formula, space group, system, expt., functional, result
magnesium metasilicate ilmenite, -, -1.5% strain applied along the [1-100] axis, "unstrained MgSiO3 (Pbca): electronic permittivity = 2.76 (along a, 60 K, polarised infrared reflectance); unstrained MgSiO3 (enstatite): refractive index = 1.66 (at 589 nm, single listed value)", PBEsol, "lowest ω_opt(Γ) (< 0 if imaginary) 280.8 cm^-1; average electronic part of the relative permittivity 3.195; n_avg (long-wavelength limit, mean over directions) 1.788"
Na4Sc3VSe8, "R-3m, #166", -, -, r2SCAN, minimum V–Se interatomic distance 2.64 Å; minimum Sc–Se interatomic distance 2.71 Å; minimum Na–Se interatomic distance 2.95 Å